DFT results

| Formula | Space group | Functional | HSE06 Young's modulus [GPa] | G-modulus [GPa] | Incompressibility [GPa] | measured |
|---|---|---|---|---|---|---|
| yttrium orthoborate (YBO3) | Cmcm | HSE06 hybrid DFT | 258 | 102.7 | 175 | YBO3 (monoclinic pseudo-vaterite, C2/c): bulk modulus 164 GPa (high-pressure powder XRD) |